Calculated properties

Formula	Space group	System	Theory	Remark	Result	observed
B_Si at the C49-TiSi2(021)/Si(110) interface	-	1.19×10¹⁴ atoms/cm²	HSE06 hybrid DFT	an idealized interface; the same calculation in r2SCAN failed its lab check	shift of the electron barrier (doped less clean) 0.35 eV	-
Be0.25Zn0.75SiN2	Pna21	random alloy	r2SCAN meta-GGA	-	volume 9.8 Å³ per atom	-
RbLaO2 (10-14) with a CdO (100) overlayer	-	-	r2SCAN+rVV10 with HSE06 band edges	-	valence offset (film less substrate) 0.0269 eV; conduction offset (film less substrate) -3.84 eV	-
KNp(AsO4)2	C2/m	-	r2SCAN+U	-	mean Bader charge (K) 0.91 e; mean Bader charge (Np) 2.86 e; mean Bader charge (As) 2.81 e; mean Bader charge (O) -1.17 e	-
C16H8I2N2O2	P21/c	-	r2SCAN+rVV10	-	formation energy -0.04 eV per atom	-
half-Heusler NbIrGe	-	electron transport	HSE06+SOC	-	Seebeck coefficient at 300 K (doping 1e+18 per cm³) -428 μV/K; Seebeck coefficient at 300 K (doping 1e+19 per cm³) -236 μV/K; Seebeck coefficient at 300 K (doping 1e+20 per cm³) -83 μV/K; Seebeck coefficient at 300 K (doping 1e+21 per cm³) -27 μV/K	-
Mg2RuH6	Fm-3m	-	DFT-LDA	-	electron effective mass 0.68 electron masses	-
La5Co2Al2	Pbam	-	r2SCAN meta-GGA	metallic, and in good metals electrons carry most of the heat	bulk over shear modulus 1.75; longitudinal sound speed 3.70 km/s; transverse sound speed 2.11 km/s; mean sound speed 2.34 km/s; Debye temperature 237 K; minimum lattice thermal conductivity 0.51 W/(m K)	-
C18H16BrFO2	P1	-	HSE06 hybrid DFT	-	calculated band gap 4.86 eV	-
TaPd3	Pmmn	on the lattice of TaNi3	MACE-MPA-0 (machine-learned potential)	-	lowest optical phonon at the zone centre (negative if imaginary) 146.7 cm⁻¹	-
RuS2	Pnnm	-	DFT (PBEsol)	-	volume 15.0 Å³ per atom	RuS2 (Pa-3): volume 14.72 Å³/atom (diffraction)
Zr7Zn	Fm-3m	-	r2SCAN meta-GGA	-	colour CIELAB (L*) 78; colour CIELAB (a*) 7; colour CIELAB (b*) 1; colour CIELAB (C*) 7	-
Ba2Sc2O5	Pbam	-	r2SCAN meta-GGA	-	energy above hull 18 meV/atom; cohesive energy 6.35 eV/atom; density 5.24 g/cm³	-
C6H3Br3O2	P212121	-	r2SCAN+SOC	-	valence spin splitting 8 meV; valence spin splitting coefficient α 0.12 eV Å; conduction spin splitting 0.00 meV	-
Ta5Nb2Ni6(10-11) surface	R-3m	4.2 Å slab	HISS	-	calculated band gap 0.00 eV	-
LaPtAg2	Cmcm	-	r2SCAN meta-GGA	-	states at Fermi level with spin-orbit coupling 0.40 per eV per atom	-
RhIrPd	Pmmn	-	r2SCAN meta-GGA	-	permittivity at 633 nm (ε1) -33; permittivity at 633 nm (ε2) 31	-
V2N	Pbcn	-	r2SCAN meta-GGA	-	shear modulus 155 GPa; Young's modulus 393 GPa; Poisson ratio 0.27; density 6.22 g/cm³; hydrostatic bulk modulus 284 GPa; universal anisotropy index 0.04	V2N (hexagonal, P-31m): density 5.99 g/cm³ (theoretical density)
CaZnAl	C2/m	-	r2SCAN meta-GGA	-	elastic constant (C11) 95.3 GPa; elastic constant (C12) 22.8 GPa; elastic constant (C13) 30.1 GPa; elastic constant (C22) 117 GPa; elastic constant (C23) 32.6 GPa; elastic constant (C33) 96.3 GPa	-
BaTeS3	Pnma	-	diffusion Monte Carlo on cohesion (with LDA's fixed nodes, against r2SCAN)	-	correction by diffusion Monte Carlo to the cohesive energy -0.04 eV per atom	-
In2Al4As5P	P3m1	lattice parameters set to Ga2Al4As5P values	r2SCAN+D3(BJ)	-	calculated band gap 1.32 eV	-
C3H4BN2Cl3	P-1	-	r2SCAN+rVV10	-	energy above hull 143 meV/atom; cohesive energy 4.53 eV/atom; density 1.81 g/cm³	-
Zr6Rh7Al16	Fm-3m	neutral V_{Rh} defect, 4a position, fractional coordinates 0, 0, 0, rhodium-rich environment	r2SCAN meta-GGA	-	unrelaxed formation energy 3.23 eV; change of net moment -0.3 μB	-
CaAl2SiSn	P3m1	-	DFT (PBEsol)	-	volume 23.0 Å³ per atom	-
Ba2Hf3O8	C2/m	K_{Ba} defect	DD-RSH-CAM	-	transition level above valence band (+1/0) 1.98 eV; transition level below conduction band (+1/0) 5.28 eV; transition level above valence band (0/-1) 2.10 eV; transition level below conduction band (0/-1) 5.16 eV	-
Zr5S8	R-3m	-	r2SCAN meta-GGA	-	electrons per atom (filled shells, Zr 4d) 2.8; electrons per atom (filled shells, S 3p) 4.6; band centre from the Fermi level (filled shells, S 3p) -4.31 eV	-
monolayer SnSe on Pd(110)	-	-	r2SCAN+rVV10	the sheet didn't stay whole	unrelaxed work of separation 3.339 J/m²; spacing 1.364 Å; work function of the contact 4.874 eV; change of vacuum level on adding the sheet -0.472 eV	-
Cu3Zn2Ga	P4/mmm	-	r2SCAN meta-GGA	-	bulk modulus 131 GPa	-
Na2PbPaCl8	P2/m	-	r2SCAN+rVV10	-	electron effective mass 43.00 electron masses	-
Rb2TiI4Br2	C2/m	-	r2SCAN+rVV10	-	electrons per atom (filled shells, Br 4p) 5.4; band centre from the valence band top (filled shells, Br 4p) -2.25 eV	-
Y6SbAs2Se3	C2/m	-	r2SCAN+rVV10	-	electrons per atom (filled shells, Y 4d) 2.1; electrons per atom (filled shells, Sb 5s) 1.5; band centre from the Fermi level (filled shells, Sb 5s) -10.04 eV; electrons per atom (filled shells, Sb 5p) 3.9; band centre from the Fermi level (filled shells, Sb 5p) -3.01 eV; electrons per atom (filled shells, As 4s) 1.5	-
ordered W0.5Mo0.5S2	P-6m2	-	r2SCAN+SOC	The undoped crystal's own electrons and holes change the coefficient by 10 μV/K or more up to 10¹⁸ per cm³ at 900 K, and the second set's often at heavier doping and lower temperature too. Those values hang on the gap, and on giving electrons and holes the same relaxation time. r2SCAN usually makes a gap too narrow. HSE06 gives these bands a gap of 1.34 eV	undoped conductivity over relaxation time (600 K) 0.00059 ×10¹⁸ per Ω m s; undoped conductivity over relaxation time (900 K) 0.025 ×10¹⁸ per Ω m s	-